Computed values

* Y4AlSe2 (Cmcm): r²SCAN+rVV10 shear modulus of elasticity 32.0 GPa, modulus of elasticity 83.4 GPa, Poisson's ratio 0.30, density ρ 4.90 g cm⁻³, bulk modulus 69.9 GPa, Ranganathan–Ostoja-Starzewski anisotropy index 1.2
* LaZrTiIr2 (I-4m2): r²SCAN shear modulus of elasticity 30.7 GPa, modulus of elasticity 85.7 GPa, Poisson's ratio 0.40, density ρ 10.2 g cm⁻³, bulk modulus 136 GPa, Ranganathan–Ostoja-Starzewski anisotropy index 0.43
* AlBO3 (C2/c): r²SCAN shear modulus of elasticity 41 GPa, modulus of elasticity 107 GPa
* CaCo4Sn2Ge4 (I-42m): r²SCAN shear modulus of elasticity 71.5 GPa, modulus of elasticity 180 GPa, Poisson's ratio 0.26, density ρ 7.45 g cm⁻³, bulk modulus 125 GPa, Ranganathan–Ostoja-Starzewski anisotropy index 0.45
* TaO(AsO4) (P4/n): r²SCAN shear modulus of elasticity 66.3 GPa, modulus of elasticity 154 GPa, Poisson's ratio 0.16, density ρ 6.43 g cm⁻³, bulk modulus 75.3 GPa, Ranganathan–Ostoja-Starzewski anisotropy index 0.49
* YMgPt4Al2 (R-3m): r²SCAN shear modulus of elasticity 51.6 GPa, modulus of elasticity 138 GPa, Poisson's ratio 0.33, density ρ 11.6 g cm⁻³, bulk modulus 133 GPa, Ranganathan–Ostoja-Starzewski anisotropy index 0.48
* MoN2F4 (P-1): r²SCAN+U+rVV10 shear modulus of elasticity 9.2 GPa, modulus of elasticity 23.6 GPa, Poisson's ratio 0.28, density ρ 3.03 g cm⁻³, bulk modulus 11.4 GPa, Ranganathan–Ostoja-Starzewski anisotropy index 13
* La6RuRh2Pt (R3): r²SCAN shear modulus of elasticity 17.0 GPa, modulus of elasticity 45.6 GPa, Poisson's ratio 0.35, density ρ 7.45 g cm⁻³, bulk modulus 49.4 GPa, Ranganathan–Ostoja-Starzewski anisotropy index 0.17
* Ba2Pt (R-3m): r²SCAN+rVV10 shear modulus of elasticity 6.6 GPa, modulus of elasticity 17.2 GPa, Poisson's ratio 0.32, density ρ 5.86 g cm⁻³, bulk modulus 14.0 GPa, Ranganathan–Ostoja-Starzewski anisotropy index 2.1
* ZrAl3 (P4/mmm): r²SCAN shear modulus of elasticity 90 GPa, modulus of elasticity 212 GPa; vs measured: ZrAl3 (I4/mmm): Young's modulus = 200 GPa (295 K, Berkovich nanoindentation)
* ZrTi2Nb (P4/mmm): r²SCAN shear modulus of elasticity 31.1 GPa, modulus of elasticity 85.1 GPa, Poisson's ratio 0.37, density ρ 6.02 g cm⁻³, bulk modulus 107 GPa, Ranganathan–Ostoja-Starzewski anisotropy index 0.15
* Cs2HfI6 (Fm-3m): r²SCAN+rVV10 shear modulus of elasticity 8 GPa, modulus of elasticity 20 GPa